Computed values

When RbCuZrSe3 (Cmcm, #63) is calculated with r2SCANh, the calculated direct band gap is 1.05 eV. In the lab, RbCuZrSe3 (Cmcm) shows a band gap of 0.95 eV (diffuse reflectance).

We ran r2SCAN+rVV10 shifted to the HSE06 gap on Ba7Sb4O (C2/m) and found that its calculated energy difference ΔE (absorption onset minus band gap) is 0.17 eV, its photon energy at which the direct absorption coefficient reaches 10 μm⁻¹ is 1.82 eV, its direct absorption coefficient at 589 nm is 8.8 per μm and its ideal solar cell efficiency η (thickness L = 0.5 μm, direct absorption) is 25.1 %.

When Bi2TeSe2 (R3m, #160) is calculated with r2SCAN+rVV10, the vibrational Helmholtz energy A_vib at 50 K is 16 meV atom⁻¹, the vibrational Helmholtz energy A_vib at 100 K is 7 meV atom⁻¹, the vibrational Helmholtz energy A_vib at 200 K is -25 meV atom⁻¹, the vibrational Helmholtz energy A_vib at 298 K is -68 meV atom⁻¹, the vibrational Helmholtz energy A_vib at 600 K is -247 meV atom⁻¹ and the vibrational Helmholtz energy A_vib at 1000 K is -545 meV atom⁻¹.

We ran PBEsol on NbWB (Cmcm, #63) (remark: without LO-TO splitting) and found that its ω_max(Γ) is 617 cm^-1.

We ran r2SCAN on AgCuHgGeS4 (I-4, #82) and found that its lowest q = 0 optical phonon frequency ν_opt (minus sign if imaginary) is 31.41 cm^-1.

When TaNb5N6 (P-62m, #189) is calculated with PET-OMat-S (machine-learned potential), the elastic stiffness coefficient c44 is 181.3 GPa, the νH is 0.271, the longitudinal wave velocity of the polycrystalline aggregate is 7.806 km s⁻¹, the aggregate shear-wave velocity VS is 4.373 km s⁻¹ and the θD from elastic constants is 653.5 K.

We ran r2SCAN on Sc2FePd (P4/mmm, #123) and found that its imaginary part of the interband dielectric function at 0.5 eV is 20, its imaginary part of the interband dielectric function at 0.75 eV is 23, its imaginary part of the interband dielectric function at 1 eV is 29, its imaginary part of the interband dielectric function at 1.25 eV is 27, its imaginary part of the interband dielectric function at 1.5 eV is 20 and its imaginary part of the interband dielectric function at 2 eV is 12.

When glassy Ti50Zr50 is calculated with r2SCAN (remark: a learned potential made the glass), the harmonic vibrational heat capacity per unit mass at 100 K is 0.240 kJ/(kg K), the harmonic vibrational heat capacity per unit mass at 150 K is 0.295 kJ/(kg K), the harmonic vibrational heat capacity per unit mass at 200 K is 0.320 kJ/(kg K), the harmonic vibrational heat capacity per unit mass at 250 K is 0.333 kJ/(kg K), the harmonic vibrational heat capacity per unit mass at room temperature is 0.340 kJ/(kg K) and the harmonic vibrational heat capacity per unit mass at 400 K is 0.348 kJ/(kg K).

When Ca3Fe3As5P (P-1) is calculated with r2SCAN, the ΔHf is -0.76 eV per atom.

When Te49Se26As25 glass is calculated with r2SCAN+rVV10 (remark: a learned potential made the glass; this method failed its lab check; its conductivities tend to be low), the AF thermal conductivity at 100 K is 0.126 W/m-K, the AF thermal conductivity at 150 K is 0.130 W/m-K, the AF thermal conductivity at 200 K is 0.132 W/m-K, the AF thermal conductivity at 250 K is 0.133 W/m-K, the AF thermal conductivity at 400 K is 0.134 W/m-K and the AF thermal conductivity at 500 K is 0.134 W/m-K.

We ran PET-OMAD-S (machine-learned potential) on MoRh (P-6m2, #187) and found that its isotropic shear modulus μ (Hill approximation) is 79.10 GPa, its isotropic Young's modulus in the Voigt–Reuss–Hill (VRH) scheme is 212.5 GPa, its elastic stiffness coefficient c11 is 303.6 GPa, its elastic stiffness coefficient c12 is 188.7 GPa, its elastic stiffness coefficient c13 is 165.0 GPa and its elastic stiffness coefficient c33 is 392.2 GPa.

We ran HSE06 on Na2TcCl2F4 (C2/m) and found that its calculated direct band gap is 3.82 eV.

When LaY2Rh2 (Cmcm, #63) is calculated with r2SCAN, the real part of the dielectric function at 633 nm is 1.0 and the dielectric loss factor ε″ at 633 nm wavelength is 20.

When ReO3 on CdSe(0001) is calculated with r2SCAN, the interface energy is 0.16 J/m2.

When PbBrF (P4/nmm, #129) is calculated with HSE06, corrected for spin-orbit coupling, the calculated energy gap is 3.27 eV.

We ran r2SCAN+rVV10 on AcBrCl2 (Pm, #6) and found that its first-neighbor distance r(Ac–Cl) is 2.99 Å and its first-neighbor distance r(Ac–Br) is 3.15 Å.

When SiSe2 (I-42d) is calculated with r2SCAN+rVV10, the first-neighbor distance r(Si–Se) is 2.29 Å.

When SrGeO3 (P-1, #2) is calculated with r2SCAN, the stiffness matrix element C11 is 135 GPa, the stiffness matrix element C12 is 39.8 GPa, the stiffness matrix element C13 is 51.9 GPa, the stiffness matrix element C22 is 138 GPa, the stiffness matrix element C23 is 49.9 GPa and the stiffness matrix element C33 is 101 GPa.

We ran r2SCAN+U on Bi2CoRuO8 (Cmmm, #65) and found that its shear modulus is 75.9 GPa, its modulus of elasticity is 196 GPa, its Poisson ratio (ν) is 0.29, its D_calc is 7.94 g/cm3, its inverse volume compressibility is 155 GPa and its universal anisotropy index A^U is 1.5.

When Mg3PdIn (C2/m, #12) is calculated with r2SCAN, the L* is 85, the a* coordinate in CIELAB color space is -1, the b* value is -3 and the colour coordinate C* (CIELAB) is 3.

We ran r2SCAN with HSE06 band edges on Ga vacancy in Ba2GaNbO6 (Fm-3m) (remark: further charges may be stable) and found that its number of unpaired electrons in the +2 charge state is 1 and its number of unpaired electrons in the -3 charge state is 0.00.

When Rb3AuH4 (Pmmn) is calculated with r2SCAN, the volume is 21.0 Å3/atom.

We ran r2SCAN on the 121Sb Mössbauer spectrum of Sc4CSb2 (I4/mmm, #139) and found that its Sb Mössbauer shift δ (w.r.t. InSb) is 1.78 mm/s, its Sb quadrupole interaction eQV_zz is 2.38 mm/s, its main component Vzz of the EFG tensor at Sb is -5.42 ×10²¹ V/m² and its asymmetry parameter of the electric field gradient at Sb is 0.00.

When Ba2Pt3SbO12 (R-3m) is calculated with r2SCAN, the volume is 14.0 Å3/atom.